Calculated properties

Q: What does r²SCAN give for Pd$_{9}$PtCu$_{2}$ in #123 (remark: metallic, and in good metals electrons carry most of the heat)?
A: The bulk modulus divided by modulus of rigidity is 3.38, the compressional wave velocity is 4.58 km s⁻¹, the transverse speed of sound is 2.11 km s⁻¹, the mean sound velocity v$_{m}$ is 2.38 km s⁻¹, the Θ$_{D}$ is 290 K and the lower limit of lattice thermal conductivity is 0.83 W/m·K.

Task: estimate the r²SCAN result for LiTaO$_{3}$ in #160.
Answer: closest Ta–O contact distance 1.89 angstrom and closest Li–O contact distance 2.03 angstrom

Task: estimate the r²SCAN result for MnP-type ZrTe.
Answer: average linear thermal expansion coefficient at 1000 K 10.6 ppm/°C

Task: estimate the HSE result for Ni$_{2}$HfSe$_{3}$ in #11.
Answer: largest unsigned sphere-projected magnetic moment among nickel sites 0.88 μB

Q: What does r²SCAN give for Mo3P2 in Pnma?
A: The Mo 4d projected DOS at the Fermi level (states/eV per Mo atom) is 0.80 and the P 3p projected DOS at the Fermi level (states/eV per P atom) is 0.10.

Task: estimate the r²SCAN result for half-Heusler DyNiSb.
Answer: clamped-ion dielectric permittivity ε(∞) 16.8, ionic contribution to the dielectric constant 2.97, refractive index n 4.10, birefringence magnitude 0.000, reflectivity below the band gap 0.369 and α$_{el}$ 12.6 Å³ per formula unit

Task: estimate the r²SCAN result for C14 Ta$_{2}$Ni$_{3}$Si.
Answer: Ta 5d projected DOS at the Fermi level (states/eV per Ta atom) 0.82, Ni 3d projected DOS at the Fermi level (states/eV per Ni atom) 0.40 and Si 3p projected DOS at the Fermi level (states/eV per Si atom) 0.16

Q: What does r2SCAN+U give for ReO3-type FeF$_{3}$ (110) in #221?
A: The surface energy γ is 0.55 J/m^2.

Task: estimate the r2SCAN+U result for CaTiF$_{5}$ in #15.
Answer: site-resolved magnetic moment (Ti) 0.70 μB

Q: What does r2SCAN+rVV10 give for Ga(010) on B-ended HfB2(0001) (aluminium diboride structure)?
A: The work of separation is 2.99 J/m^2, the W$_{adh}$ (upper limit 2 × metal surface energy) is 2.64 J/m^2, the equilibrium wetting angle θ$_{eq}$ is 0 ° and the separation between the metal and substrate slabs is 1.94 angstrom.

Q: What does r²SCAN give for CaPd4Sn6 in I-42m?
A: The unscreened plasma frequency is 3.82 eV, the v$_{F}$,rms is 4.80 ×10⁵ m/s, the ρ$_{0}$ × λ is 18.1 ×10⁻¹⁶ Ω m², the smallest principal plasma frequency is 3.11 eV, the maximum plasma frequency is 4.13 eV and the resistivity × MFP along the best axis is 15.4 ×10⁻¹⁶ Ω m².

Task: estimate the HSE result for cubic perovskite BaTiO$_{3}$.
Answer: calculated band-gap energy 3.26 eV
In the lab, BaTiO3 (Pm-3m) shows a band gap of 3.41 eV (thermal gap from high-temperature equilibrium conductivity (above 600 C), conductivity minimum vs PO2).

Task: estimate the r2SCAN+U result for RbPbMoF6 in Imma.
Answer: conduction-band effective mass along a 0.62 m_e, electron effective mass along c 0.98 m_e and electron effective mass along b 1.2 m_e

Q: What does r²SCAN give for Ba$_{2}$Pd$_{4}$PtSn$_{3}$ in #115?
A: The CIELAB lightness L* is 78, the a* is -3, the b* value is 10 and the CIELAB chroma is 11.

Q: What does WC give for NaICl$_{2}$ in #194?
A: The calculated band-gap energy is 1.22 eV.

Task: estimate the HSE result for NbAl2C2 in R-3m.
Answer: wavenumber of the lowest-lying optical phonon at the Brillouin zone centre (negative if imaginary) 202.9 cm^-1

Q: What does r²SCAN give for SrNi$_{2}$Ge in #59?
A: The second-order elastic constant C$_{44}$ is 16.5 GPa, the second-order elastic constant C$_{55}$ is 14.8 GPa and the second-order elastic constant C$_{66}$ is 54.5 GPa.

Q: What does HSE give for ε-Mn$_{4}$N?
A: The average volume per atom is 13.5 Å3/atom.
In the lab, it shows a volume of 11.57 Å³/atom (diffraction).

Q: What does r²SCAN give for YNbPt$_{2}$Sn$_{2}$ in #31 (remark: without LO-TO splitting)?
A: The highest Γ-point phonon frequency is 234 cm^-1.

Q: What does r²SCAN give for Sc$_{2}$CoCu in #123 (remark: metallic, and in good metals electrons carry most of the heat)?
A: The bulk modulus divided by modulus of rigidity is 1.84, the compressional wave velocity is 5.49 km s⁻¹, the transverse speed of sound is 3.08 km s⁻¹, the mean sound velocity v$_{m}$ is 3.43 km s⁻¹, the Θ$_{D}$ is 402 K and the lower limit of lattice thermal conductivity is 1.0 W/m·K.

Q: What does r2SCAN+SOC give for electrons in NaSH in P21/m?
A: The Seebeck coefficient α for a doping density of 1e+18/cm³ at room temperature is -372 μV/K, the Seebeck coefficient α for a doping density of 1e+19/cm³ at room temperature is -186 μV/K, the Seebeck coefficient α for a doping density of 1e+20/cm³ at room temperature is -79 μV/K and the Seebeck coefficient α for a doping density of 1e+21/cm³ at room temperature is -27 μV/K.

Q: What does r2SCAN+rVV10 give for SrLaAsSe in R3m (at 300 K)?
A: The lattice thermal conductivity along the a axis within a single 100 nm grain is 6.7 W/m·K, the grain-interior phonon thermal conductivity parallel to b at 100 nm grain size is 6.7 W/m·K and the lattice contribution to the thermal conductivity along c within one grain of size 100 nm is 4.6 W/m·K.

Q: What does GGA-PBEsol give for TiAg$_{3}$ in #194 ((0001) biaxial strain, ε = +1%) (remark: without LO-TO splitting)?
A: The highest Γ-point phonon frequency is 209 cm^-1.

Q: What does r²SCAN give for BiIrO4 in P21/c?
A: The d(log moment)/d(log volume) is 5.46 and the hydrostatic bulk modulus is 142 GPa.